First-principles data

Measurements on Pb (Fm-3m) at ambient pressure find a volume of 30.33 Å³/atom (diffraction). PBE predicts that Pb in Fm-3m (at 2 GPa) has a volume of 30.4 Å³/atom. r2SCAN gives SrPd3Si2 in Imma a volume of 17.5 Å³/atom. MACE-MPA-0 (machine-learned potential) gives hexagonal GeTi in P6_3/mmc a volume of 21.7 Å³/atom. r2SCAN gives cubic perovskite MoNaO3 a volume of 11.6 Å³/atom. Measurements on GeTe (Fm-3m) find a volume of 26.81 Å³/atom (diffraction). PBE gives rhombohedral germanium monotelluride a volume of 29.2 Å³/atom. LDA predicts that rhombohedral InN2Sc in R3m has a volume of 14.5 Å³/atom. Experiment gives BaFe2P2 (I4/mmm) a volume of 18.35 Å³/atom (diffraction). SevenNet-0 (machine-learned potential) gives tetragonal BaFe2P2 in I4/mmm a volume of 18.0 Å³/atom. HSE06 gives orthorhombic K2PdS2 in Immm a volume of 24.4 Å³/atom.